With DFT (r2SCAN), we obtain for MnAs (manganese monoarsenide) (P4/nmm) a crystal density of 4.95 g/cm³, a decomposition energy (negative if stable) of 269 meV/atom, a cohesive energy of 3.23 eV atom⁻¹ and a DOS at E_F of 0.19 per eV per atom. In experiments on MnAs (phase not stated), the density is 6.18 g/cm³ (hexagonal).
With r2SCAN+rVV10, we obtain for NbBi2Sb (P4/nmm) a crystal density of 9.54 g/cm³, a decomposition energy (negative if stable) of 223 meV/atom, a cohesive energy of 3.63 eV atom⁻¹ and a DOS at E_F of 0.45 per eV per atom.
With DFT (r2SCAN), we obtain for amorphous Co63B25Zr12 (remark: a learned potential made the glass) a mass per unit volume of 7.856 g/cm³ and a ΔE_form of -0.118 eV atom⁻¹.
With DFT (r2SCAN), we obtain for TaMo5 (Cmmm) a crystal density of 11.45 g/cm³, a mean NN distance of 2.735 Å, an a-axis length of 4.486 Å, a lattice parameter b of 9.537 Å, a c-axis lattice parameter of 4.480 Å and a Ta-site bond length averaged over the 8 nearest neighbours of 2.759 Å.
With DFT (r2SCAN), we obtain for NiCu3Ag2 (P-3m1) a crystal density of 9.641 g/cm³, a mean NN distance of 2.578 Å, an a-axis length of 2.691 Å, a c-axis lattice parameter of 12.77 Å and an Ag-site bond length averaged over the 12 nearest neighbours of 2.707 Å.
With r2SCAN+rVV10, we obtain for amorphous Zr61Si39 oxide (remark: a learned potential made the glass) a volumetric mass density of 4.21 g/cm³.
With r2SCAN+U, we obtain for In2V2O7 (C2/m) a crystal density of 5.02 g/cm³ and a decomposition energy (negative if stable) of 26 meV/atom.
Calculations on Hf2SnS3Se3 (R3) with r2SCAN+rVV10 yield a crystal density of 6.103 g/cm³, a mean NN distance of 2.580 Å, an a-axis length of 6.442 Å, a c-axis lattice parameter of 18.37 Å and a Sn-site bond length averaged over the 6 nearest neighbours of 2.647 Å.
With DFT (r2SCAN), we obtain for CsK3H4O4 (P1) a crystal density of 2.910 g/cm³, a mean NN distance of 1.537 Å, an a-axis length of 5.777 Å, a lattice parameter b of 5.815 Å, a c-axis lattice parameter of 5.912 Å and an average distance from K to its 9 nearest neighbors of 2.836 Å.
With DFT (r2SCAN), we obtain for Ba5OSe4 (Immm) a crystal density of 5.052 g/cm³, a mean NN distance of 3.143 Å, an a-axis length of 4.479 Å, a lattice parameter b of 6.531 Å, a c-axis lattice parameter of 22.89 Å and an O-site bond length averaged over the 6 nearest neighbours of 3.042 Å.
Calculations on A15 V3Sn with DFT (r2SCAN) yield a crystal density of 7.505 g/cm³, a mean NN distance of 2.540 Å, an a-axis length of 4.935 Å and an average distance from V to its 14 nearest neighbors of 2.867 Å. When V3Sn (Pm-3n) is measured, a = 4.94 Å (powder).
Calculations on SnMo2Se5 (P2_1) with r2SCAN+rVV10 yield a crystal density of 6.46 g/cm³, a decomposition energy (negative if stable) of 20 meV/atom and a cohesive energy of 4.29 eV atom⁻¹.
With r2SCAN+rVV10, we obtain for amorphous Al56Lu33Si11 oxynitride with 50% N (remark: a learned potential made the glass) a volumetric mass density of 5.69 g/cm³.
With r2SCAN+rVV10, we obtain for amorphous hafnium aluminum zirconium oxide (Al/(Hf+Al+Zr) = 0.17, Zr/(Hf+Al+Zr) = 0.11) (remark: a learned potential made the glass) a mass per unit volume of 8.329 g/cm³, an elastic modulus of 163.073 GPa, an average coordination number of the cations of 6.244, a mean bond length of 2.077 Å and a ΔE_form of -3.645 eV atom⁻¹.
Calculations on La2Ir3Al9 (Cmcm) with DFT (r2SCAN) yield a crystal density of 7.46 g/cm³, a decomposition energy (negative if stable) of -80 meV/atom, a cohesive energy of 5.28 eV atom⁻¹ and a DOS at E_F of 0.36 per eV per atom.
Calculations on LiBSe2 (I-42d) with r2SCAN+rVV10 yield a crystal density of 4.15 g/cm³, a decomposition energy (negative if stable) of 8 meV/atom and a cohesive energy of 4.00 eV atom⁻¹.